Within PBEsol, indium(I) bromide (InBr) [No. 63] is found to have a frequency of the lowest Γ-point optical mode (negative values denote imaginary frequencies) of 24.10 cm^-1, a mean coefficient of linear thermal expansion at T = 300 K of 41.84 ppm/K, a thermodynamic Grüneisen parameter γth at 300 K of 2.067, an isobaric heat capacity at 300 K of 53.28 J/(mol K) and an absolute entropy at 298.15 K of 112.28 J/(mol K). Experimentally, InBr (Cmcm) has a heat capacity of 51 J/(mol K) (298 K) and a standard entropy of 113 J/(mol K) (298.15 K).
B2 C4 La1 [No. 51] was studied in PBEsol, quasi-harmonic to first order, at constant pressure, with the electrons' part, if any, where its PBEsol specific heat at constant pressure at 300 K equals 89.6 J/(mol K).
tantalum diarsenide (TaAs₂) [No. 12] was studied in PBEsol, where its frequency of the lowest Γ-point optical mode (negative values denote imaginary frequencies) equals 123.9 cm^-1, its mean coefficient of linear thermal expansion at T = 300 K equals 6.633 ppm/K, its thermodynamic Grüneisen parameter γth at 300 K equals 1.324, its isobaric heat capacity at 300 K equals 70.50 J/(mol K) and its absolute entropy at 298.15 K equals 91.29 J/(mol K).
Cl2 Cu3 H6 Ni1 O6 [No. 166] was studied in r²SCAN, harmonic, at constant volume, where its harmonic heat capacity CV at 298 K (r2SCAN) equals 277 J/(mol K).
cubic lanthanum titanium trioxide (LaTiO3) was studied in PBEsol+DMFT at 600 K, where its magnetic-ion character at the poorer band edge in DMFT, set to 0 if gapless or if a wide band determines the gap equals 0.0 % and its electronic heat capacity coefficient by DMFT equals 7.0 mJ/(mol K²).
tantalum dihydride (TaH₂) [No. 186] was studied in PBEsol, quasi-harmonic to first order, at constant pressure, where its PBEsol specific heat at constant pressure at 300 K equals 31.8 J/(mol K).
Within PET-OMAD, harmonic (on a structure that the potential relaxed and DFT didn't), Hg3 Mg4 Pb1 [No. 229] (element: Hg) is found to have a first phononic band gap edge ratio from a machine-learned interatomic potential (upper/lower, 1 when there is no gap) of 1.6, a vibrational zero-point energy calculated with a machine learning force field of 19.1 meV atom⁻¹, a vibrational entropy at 298 K from a machine-learning potential of 391.2 J/(mol K), a MLIP harmonic CV(298 K) of 194.4 J/(mol K), a MLIP-predicted mean mercury phonon frequency of 46 cm^-1 and a √⟨u²⟩ per Cartesian direction for Hg at T = 298 K (machine-learned force field) of 0.175 angstrom.
Na3ScIn2S6 [C2/m] was studied in PBEsol, where its average ε∞ equals 6.211, its mean coefficient of linear thermal expansion at T = 300 K equals 17.52 ppm/K, its thermodynamic Grüneisen parameter γth at 300 K equals 1.435, its isobaric heat capacity at 300 K equals 285.4 J/(mol K), its absolute entropy at 298.15 K equals 377.4 J/(mol K) and its direction-averaged n(0) equals 2.492.
Er3 Ni1 Si3 [No. 12] was studied in r²SCAN, quasi-harmonic to first order, at constant pressure, with the electrons' part, if any, where its Cp(300 K) from r2SCAN equals 165.9 J/(mol K).
NbP [P-6m2] was studied in PET-OMAD-S (machine-learned potential), where its mean coefficient of linear thermal expansion at T = 300 K equals 7.346 ppm/K, its thermodynamic Grüneisen parameter γth at 300 K equals 1.619, its isobaric heat capacity at 300 K equals 43.72 J/(mol K) and its absolute entropy at 298.15 K equals 44.94 J/(mol K).
K1 Mn1 O2 [No. 12] was studied in harmonic phonons (r²SCAN+U+rVV10, with PBE+U's Born charges), where its ω_upper/ω_lower of the lowest-lying phonon gap (r2SCAN+U, 1 if none) equals 1.02, its phonon zero-point energy EZP from r2SCAN with a Hubbard U correction equals 58.1 meV atom⁻¹, its r2SCAN+U vibrational entropy S_vib at 298 K equals 86.8 J/(mol K) and its phonon heat capacity at 298 K in the harmonic approximation (r2SCAN+U) equals 80.8 J/(mol K).
Th2IrI2 [R-3m] was studied in PBEsol, harmonic, where its ω_upper/ω_lower for the first phonon band gap (PBEsol, 1 if none) equals 1, its PBEsol zero-point energy equals 16.7 meV atom⁻¹, its vibrational entropy at 298 K (PBEsol) equals 240.0 J/(mol K) and its constant-volume heat capacity at 298 K (PBEsol, harmonic approximation) equals 122.5 J/(mol K).
rock-salt BaS [Fm-3m] was studied in PET-OMAD-S (machine-learned potential), where its mean coefficient of linear thermal expansion at T = 300 K equals 12.98 ppm/K, its thermodynamic Grüneisen parameter γth at 300 K equals 1.371, its isobaric heat capacity at 300 K equals 48.92 J/(mol K) and its absolute entropy at 298.15 K equals 80.72 J/(mol K). In the lab, BaS (Fm-3m) shows a linear thermal expansion coefficient of 12 10⁻⁶/K (cubic, 298 to 1273 K), a heat capacity of 49.4 J/(mol K) (298.15 K, evaluated compilation) and a standard entropy of 18.7 cal/(mol K) (298.15 K, low-temperature calorimetry).
Within PBEsol, NaAlSi [P4/nmm] (at 2 GPa) is found to have a frequency of the lowest Γ-point optical mode (negative values denote imaginary frequencies) of 117.0 cm^-1, a mean coefficient of linear thermal expansion at T = 300 K of 15.98 ppm/K, an α⊥c(300 K) of 14.41 ppm/K, a CTE ∥ c at 300 K of 19.10 ppm/K, a thermodynamic Grüneisen parameter γth at 300 K of 1.294 and an isobaric heat capacity at 300 K of 68.88 J/(mol K).
Within r²SCAN, harmonic, CsCl-type LiPd [No. 221] is found to have a ratio of the frequencies just above and just below the lowest phonon gap in r2SCAN (1 for a gapless spectrum) of 2.63, a zero-point energy (ZPE) calculated with r2SCAN of 45.2 meV atom⁻¹ and an entropy of lattice vibrations at 298 K at the r2SCAN level of 58.0 J/(mol K).
AlB2-type yttrium diboride (YB2) was studied in PET-OMAD-S (machine-learned potential), where its mean coefficient of linear thermal expansion at T = 300 K equals 7.397 ppm/K, its thermodynamic Grüneisen parameter γth at 300 K equals 1.349, its isobaric heat capacity at 300 K equals 54.54 J/(mol K) and its absolute entropy at 298.15 K equals 45.69 J/(mol K). As measured, YB2 (P6/mmm) has a linear thermal expansion coefficient of 9.4 10⁻⁶/K (along a, 300 to 900 K).
Within r²SCAN, harmonic, at constant volume, As1 Ru1 V1 [No. 216] is found to have a harmonic heat capacity CV at 298 K (r2SCAN) of 68.1 J/(mol K).
sodium (Na) [No. 194] was studied in LDA, where its α⊥c(300 K) equals 42.31 ppm/K, its CTE ∥ c at 300 K equals 69.25 ppm/K and its absolute entropy at 298.15 K equals 47.20 J/(mol K). In the lab, Na (Im-3m) shows a standard entropy of 51.2 J/(mol K) (298 K). In the lab, Na (bcc, Im-3m) shows a linear thermal expansion coefficient of 71 10⁻⁶/K (293 to 373 K). In the lab, Na (phase not stated) shows a linear thermal expansion coefficient of 71 10⁻⁶/K (mean value, solid below melting point).
Within PET-OMAD-S (machine-learned potential), sulvanite-type copper tantalum telluride (Cu3TaTe4) is found to have a frequency of the lowest Γ-point optical mode (negative values denote imaginary frequencies) of 52.89 cm^-1, a mean coefficient of linear thermal expansion at T = 300 K of 12.97 ppm/K, a thermodynamic Grüneisen parameter γth at 300 K of 0.810, an isobaric heat capacity at 300 K of 193.84 J/(mol K) and an absolute entropy at 298.15 K of 327.04 J/(mol K).
Within PBEsol, In3AlSb4 [P-4m2] is found to have a frequency of the lowest Γ-point optical mode (negative values denote imaginary frequencies) of 38.37 cm^-1, a mean coefficient of linear thermal expansion at T = 300 K of 4.871 ppm/K, a thermodynamic Grüneisen parameter γth at 300 K of 0.555, an isobaric heat capacity at 300 K of 191.44 J/(mol K) and an absolute entropy at 298.15 K of 332.80 J/(mol K).
Be1 C1 N2 [No. 8] was studied in r²SCAN+rVV10, quasi-harmonic to first order, at constant pressure, where its Cp(300 K) from r2SCAN equals 57.2 J/(mol K).
Within PET-OMAD-S (machine-learned potential), hcp rhenium (Re) is found to have a frequency of the lowest Γ-point optical mode (negative values denote imaginary frequencies) of 113.8 cm^-1, a mean coefficient of linear thermal expansion at T = 300 K of 6.845 ppm/K, an α⊥c(300 K) of 4.380 ppm/K, a CTE ∥ c at 300 K of 11.77 ppm/K, a thermodynamic Grüneisen parameter γth at 300 K of 2.473 and an isobaric heat capacity at 300 K of 24.47 J/(mol K). As measured, it has a linear thermal expansion coefficient of 6.7 10⁻⁶/K (hcp), a linear thermal expansion coefficient of 6.8 10⁻⁶/K (hcp (A3), in the basal plane, 293 to 1273 K), a linear thermal expansion coefficient of 6.25 10⁻⁶/K (along c, 293 to 1200 K), a Grüneisen parameter of 2.44 and a heat capacity of 25.5 J/(mol K) (hcp, 298 K).
Within PBEsol, harmonic, In1 Ni2 O6 Sb1 [No. 146] is found to have a vibrational entropy at 298 K (PBEsol) of 190 J/(mol K), a PBEsol frequency of the softest cell-doubling mode (negative values denote imaginary modes) of 93 cm^-1, a PBEsol maximum zone-center phonon frequency without the nonanalytic term of 622 cm^-1, a PBEsol mean phonon frequency ⟨ω⟩ of 339 cm^-1, a PBEsol zero-point energy of 63.1 meV atom⁻¹ and an ω_upper/ω_lower for the first phonon band gap (PBEsol, 1 if none) of 1.02. When it is measured, the highest zone-centre phonon is 702 cm⁻¹ (single crystal, 300 K, polarized Raman scattering).
Within a learned potential, harmonic, at constant volume, on a structure that the potential relaxed and DFT didn't, Ba1 Cl3 O3 Re1 [No. 8] is found to have a MLIP harmonic CV(298 K) of 167.2 J/(mol K).
Within a learned potential, quasi-harmonic to first order, at constant pressure, on a structure that the potential relaxed and DFT didn't, lithium orthotitanate (Li₄TiO₄) [No. 63] is found to have a constant-pressure heat capacity at 300 K from a machine-learning potential of 163.8 J/(mol K).
Within PET-OMat, harmonic (on a structure that the potential relaxed and DFT didn't), C3 Mn1 Se1 [No. 164] is found to have a first phononic band gap edge ratio from a machine-learned interatomic potential (upper/lower, 1 when there is no gap) of 1, a vibrational zero-point energy calculated with a machine learning force field of 113.1 meV atom⁻¹, a vibrational entropy at 298 K from a machine-learning potential of 96.0 J/(mol K) and a MLIP harmonic CV(298 K) of 73.0 J/(mol K).
Within PET-OMat, harmonic, at constant volume, on a structure that the potential relaxed and DFT didn't, Ba3CoO3I2 [P-6m2] is found to have a MLIP harmonic CV(298 K) of 207.9 J/(mol K).
Os3 Ru1 Si4 [No. 229] was studied in PBEsol, where its mean coefficient of linear thermal expansion at T = 300 K equals 7.240 ppm/K, its thermodynamic Grüneisen parameter γth at 300 K equals 2.281, its isobaric heat capacity at 300 K equals 180.00 J/(mol K) and its absolute entropy at 298.15 K equals 201.84 J/(mol K).
Within a learned potential, quasi-harmonic to first order, at constant pressure, on a structure that the potential relaxed and DFT didn't, Li5NdB16O28 [P1] is found to have a constant-pressure heat capacity at 300 K from a machine-learning potential of 650 J/(mol K).
rocksalt rubidium bromide (RbBr) [No. 225] was studied in PBEsol, where its mean coefficient of linear thermal expansion at T = 300 K equals 39.77 ppm/K, its thermodynamic Grüneisen parameter γth at 300 K equals 1.635, its isobaric heat capacity at 300 K equals 52.28 J/(mol K) and its absolute entropy at 298.15 K equals 108.18 J/(mol K). In experiments on it, the linear thermal expansion coefficient is 36.98 10⁻⁶/K (rock-salt, single crystal, 270 K, interferometry), the Grüneisen parameter is 1.37 (298.15 K, thermodynamic), the heat capacity is 51.5 J/(mol K) (298 K) and the standard entropy is 25.9 cal/(mol K) (298 K).
Within PET-OMAD-S (machine-learned potential), lonsdaleite germanium (Ge) (at a pressure of 1.5 GPa) is found to have a frequency of the lowest Γ-point optical mode (negative values denote imaginary frequencies) of 56.88 cm^-1, a mean coefficient of linear thermal expansion at T = 300 K of 4.737 ppm/K, an α⊥c(300 K) of 6.001 ppm/K, a CTE ∥ c at 300 K of 2.209 ppm/K, a thermodynamic Grüneisen parameter γth at 300 K of 0.615 and an isobaric heat capacity at 300 K of 23.15 J/(mol K). Experiment gives Ge (Fd-3m) at ambient pressure a linear thermal expansion coefficient of 5.8 10⁻⁶/K (300 K) and a heat capacity of 23.1 J/(mol K) (298 K). Experiment gives Ge (diamond cubic, Fd-3m) at ambient pressure a linear thermal expansion coefficient of 6 10⁻⁶/K (300 K). Experiment gives Ge (diamond, Fd-3m) at ambient pressure a linear thermal expansion coefficient of 6 10⁻⁶/K (298 K) and a Grüneisen parameter of 0.77.
Within PBEsol, InGaN2 [P-4m2] is found to have a frequency of the lowest Γ-point optical mode (negative values denote imaginary frequencies) of 146.0 cm^-1, a mean coefficient of linear thermal expansion at T = 300 K of 4.051 ppm/K, a thermodynamic Grüneisen parameter γth at 300 K of 0.817, an isobaric heat capacity at 300 K of 75.52 J/(mol K) and an absolute entropy at 298.15 K of 79.24 J/(mol K).